DFT results

| Formula | Space group | System | expt. | Theory | Result |
|---|---|---|---|---|---|
| anatase TiO₂ | - | - | TiO2 (phase not stated): longitudinal speed of sound = 9.26 km/s (298 K), Debye temperature = 781 K (298 K, from elastic constants, sound velocities); TiO2 (rutile, P42/mnm): Poisson's ratio = 0.278, transverse speed of sound = 5.137 km/s (single crystal, 298 K, Hill average from single-crystal constants, ultrasonic pulse) | GGA-PBEsol | elastic constant C33 194.0 GPa; elastic constant C44 47.13 GPa; Hill-averaged Poisson ratio 0.362; longitudinal sound speed in the polycrystalline material 8.300 km s⁻¹; polycrystalline shear wave velocity 3.857 km s⁻¹; ΘD (elastic) 575.8 K |
| YPaO₄ | P4/mmm, tetragonal | - | - | r²SCAN | density ρ 8.27 g/cm³; energy above the convex hull of competing phases -155 meV atom⁻¹; cohesion energy 7.66 eV atom⁻¹ |
| CsCuZrTe₃ | Cmcm, orthorhombic | - | - | GGA-PBE | density ρ 5.56 g/cm³; energy above the convex hull of competing phases -25 meV atom⁻¹; cohesion energy 3.76 eV atom⁻¹; density of states at the Fermi level 0.10 per eV per atom |
| KLi₅P₂ | R3̄m, rhombohedral | - | - | r²SCAN | density ρ 1.65 g/cm³; energy above the convex hull of competing phases 61 meV atom⁻¹; cohesion energy 2.61 eV atom⁻¹ |
| YScTeSe | R3m | - | - | PBEsol with the coupling to phonons | electronic specific heat coefficient γ 5.82 mJ/(mol K²) |
| InAl₃Sb₂As₂ | P4̄m2, tetragonal | - | - | PBE+D3(BJ) | lowest optical-branch frequency at the BZ center (negative for an imaginary mode) 52.61 1/cm |
| ScInS₂Cl₂ | Pmmn, orthorhombic | - | - | r2SCAN, averaged at 300 K | ⟨mh*⟩ 0.89 mₑ |
| β-Mg₂Si | - | -0.75% uniaxial strain along [110] | unstrained Mg2Si (Fm-3m): smallest direct gap = 2.17 eV | HSE | calculated min. direct gap 2.592 eV |
| CuAl2-type CuIn2 | I4/mcm | - | - | GGA-PBEsol | calculated band-gap energy 0.00 eV |
| HfTi₄N₅ | I4/m, tetragonal | +3% uniaxial strain along [001] | - | r²SCAN | volume per atom 10.2 Å^3/atom |
| NbSSe | - | 2D sheet | - | LDA | density of states N(E) averaged over approximately EF ± 0.2 eV 0.886 states/eV per atom |
| BaIr₂Al₉ | P6/mmm, hexagonal | - | - | r²SCAN | enthalpy of formation -0.62 eV atom⁻¹ |
| Cs₂ReI₆ | Fm3̄m, cubic | - | - | r2SCAN+rVV10 | calculated band-gap energy 1.39 eV |
| RbSrLaTi₃O₉ | Cm, monoclinic | - | - | r²SCAN | volume per atom 12.2 Å^3/atom |
| BaSrNCl | R3m, rhombohedral | - | - | r2SCAN+rVV10 | frequency of the lowest-lying optical mode 82 1/cm; maximum zone-center phonon frequency with LO-TO splitting 444 1/cm; total bandwidth of hyperbolic dispersion 278 1/cm |
| Ag₂BrCl₃ | R3̄m, rhombohedral | - | - | r²SCAN | enthalpy of formation -0.45 eV atom⁻¹ |
| La₄As₃P | Pm3̄m, cubic | - | - | GGA-PBEsol | density ρ 6.002 g/cm³; mean nearest-neighbour (NN) spacing 3.039 angstrom; lattice parameter a 6.077 angstrom; average distance between P and its 6 nearest neighbours 3.039 angstrom; average distance between As and its 6 nearest neighbours 3.039 angstrom |
| CoO | P63/mmc | element: Co | - | PBEsol+U+V (U and V by linear response) | highest PBEsol+U+V on-site magnetic moment 2.58 μB |
| α-Sn | - | -1% biaxial strain in the (001) plane | - | GFN1-xTB (tight binding) | lowest optical-branch frequency at the BZ center (negative for an imaginary mode) 214.1 1/cm |
| 2H-CdI₂ | P3̄m1, trigonal | - | density = 5.67 g/cm³ (α (C6)), cohesive energy = 126 kcal/mol (CdI2 type) | r2SCAN+rVV10 | density ρ 5.65 g/cm³; energy above the convex hull of competing phases -80 meV atom⁻¹; cohesion energy 2.12 eV atom⁻¹ |
| Na₃WO₄Br | P4/nmm, tetragonal | - | - | r²SCAN | density ρ 4.26 g/cm³; energy above the convex hull of competing phases 24 meV atom⁻¹; cohesion energy 4.85 eV atom⁻¹ |
| LuInGa₂O₆ | Ibca, orthorhombic | - | - | r²SCAN | volume per atom 11.7 Å^3/atom |
| Nb₂Al | P3̄m1, trigonal | - | - | r²SCAN | current spin polarization P (majority minus minority) 0.0 % |
| Hf(HPO₃)₂ | P3̄m1, trigonal | - | - | r2SCAN+rVV10 | magnetic moment per atom 0.00 Bohr magnetons per atom |
| BeSiN₂ | Pmc2₁, orthorhombic | - | BeSiN2 (Pna21): volume = 8.36 Å³/atom (diffraction) | HSE | volume per atom 8.2 Å^3/atom |
| PtTeBr | P4₂/mmc, tetragonal | - | - | r2SCAN+rVV10 | volume per atom 26.9 Å^3/atom |
| Zr3Ru3As4 | I-43d | - | - | r²SCAN | density ρ 7.78 g/cm³; energy above the convex hull of competing phases 290 meV atom⁻¹; cohesion energy 5.37 eV atom⁻¹; density of states at the Fermi level 0.65 per eV per atom |
| Ca₃CuO₂F₄ | P4/mmm, tetragonal | - | - | r²SCAN | magnetic moment per atom 0.00 Bohr magnetons per atom |
| NiB | Cmcm | +3% biaxial strain in the (001) plane | - | r²SCAN | lowest optical-branch frequency at the BZ center (negative for an imaginary mode) 191.4 1/cm |
| SrSn₂As₂ | R3̄m, rhombohedral | - | volume = 27.27 Å³/atom (diffraction) | rev-vdW-DF2 | volume per atom 28.1 Å^3/atom |
| TlTaWO₆ | Ima2, orthorhombic | - | - | r²SCAN | calculated lowest direct bandgap 3.77 eV |
| LiAlS₂ | Pmc2₁, orthorhombic | - | - | r2SCANh | enthalpy of formation -1.49 eV atom⁻¹ |